r²SCAN0 gives Ba3Sc2O5Cl2 in I4/mmm, no. 139 a volume of 18.0 Å³/atom.
r²SCAN gives AcMgSi in P4/nmm a volume of 26.4 Å³/atom.
r²SCAN+rVV10 gives NaAuF2 in R-3m, no. 166 a volume of 14.5 Å³/atom.
PET-OMat-S (machine-learned potential) predicts that AlB2N2P in P3m1, no. 156 has a volume of 9.6 Å³/atom.
When Cu (Fm-3m) is measured, the volume is 11.81 Å³/atom (diffraction). r²SCAN gives fcc Cu a volume of 11.5 Å³/atom.
PBE gives CaFe2B2 in I4/mmm, no. 139 a volume of 13.1 Å³/atom.
r²SCAN gives Th2Mo2C3 in C2/m, no. 12 a volume of 16.0 Å³/atom.
In the lab, unstrained BP (F-43m) shows a volume of 11.77 Å³/atom (diffraction). PBEsol predicts that wurtzite BP in P63mc (+1% uniaxial strain along [0001]) has a volume of 11.6 Å³/atom.
r²SCAN gives Li4Ge in I4/m, no. 87 a volume of 15.7 Å³/atom.
r²SCAN+rVV10 predicts that LuAgS2 in R-3m has a volume of 20.3 Å³/atom.
r²SCAN+rVV10 predicts that CaPdN in P4/mmm has a volume of 17.2 Å³/atom.
Experiment gives unstrained NaRhO2 (R-3m) a volume of 10.75 Å³/atom (diffraction). PBEsol predicts that O3-NaRhO2 in R-3m, no. 166 ((0001) biaxial strain, ε = +3%) has a volume of 11.1 Å³/atom.
When BN (F-43m) is measured, the volume is 5.91 Å³/atom (diffraction). rev-vdW-DF2 predicts that BN in P-6m2 has a volume of 8.9 Å³/atom.
In experiments on RbGeCl3 (P21/m), the volume is 30.86 Å³/atom (diffraction). r²SCAN gives RbGeCl3 in P213 a volume of 35.3 Å³/atom.
In the lab, unstrained TaN (P-6m2) shows a volume of 10.78 Å³/atom (diffraction). PET-MAD-S 1.6 (machine-learned potential) gives θ-TaN (+3% axial strain in the [0001] direction) a volume of 11.0 Å³/atom.
SCAN gives ordered ZnS0.5Te0.5 in P3m1, no. 156 ((0001) biaxial strain, ε = +1%) a volume of 24.1 Å³/atom.
r²SCAN+U predicts that Sr2CoMoO6 in P-1, no. 2 has a volume of 12.4 Å³/atom.
r²SCAN+rVV10 gives YBr4O(ClO2) in Pc a volume of 23.1 Å³/atom.
Experiment gives unstrained TiB2 (P6/mmm) a volume of 8.59 Å³/atom (diffraction). RPBE gives hexagonal TiB2 ((0001) biaxial strain, ε = -4.5%) a volume of 8.1 Å³/atom.
PBE gives Ta3V2Si3 in P63/mcm a volume of 14.7 Å³/atom.
Experimentally, SrPd2 (Fd-3m) has a volume of 19.97 Å³/atom (diffraction). LDA gives cubic Laves phase SrPd2 in Fd-3m a volume of 19.0 Å³/atom.
As measured, LaMnO3 (Pnma) has a volume of 12.12 Å³/atom (diffraction). r²SCAN+rVV10 predicts that LaMnO3 in Pnma has a volume of 11.9 Å³/atom.
r²SCAN predicts that RuPdP in F-43m, no. 216 has a volume of 14.3 Å³/atom.
rev-vdW-DF2 gives 1T-Sc2CCl2 in P-3m1 a volume of 18.0 Å³/atom.
r²SCAN gives YTiNbO6 in P21/c, no. 14 a volume of 11.7 Å³/atom.
In experiments on K2HgO2 (I4/mmm), the volume is 21.42 Å³/atom (diffraction). PET-OMat-S (machine-learned potential) predicts that K2HgO2 in I4/mmm has a volume of 22.6 Å³/atom.
r²SCAN predicts that HfSiC2 in P-4m2, no. 115 ((001) biaxial strain, ε = -0.75%) has a volume of 12.9 Å³/atom.
PBE gives TeMoO6 in P4/mmm, no. 123 a volume of 13.8 Å³/atom.
PET-OMAD-S (machine-learned potential) predicts that MoGeSi in I4mm, no. 107 has a volume of 14.0 Å³/atom.
When unstrained KMgF3 (Pm-3m) is measured, the volume is 12.70 Å³/atom (diffraction). PET-OMAD-S (machine-learned potential) gives perovskite KMgF3 in Pm-3m (+0.8% biaxial strain in the (001) plane) a volume of 12.9 Å³/atom.
r²SCAN+rVV10 gives SmOAt in P4/nmm, no. 129 a volume of 25.9 Å³/atom.
As measured, AlAsO4 (P3121) has a volume of 13.63 Å³/atom (293 K, diffraction). r²SCAN predicts that AlAsO4 in Cmmm, no. 65 has a volume of 8.9 Å³/atom.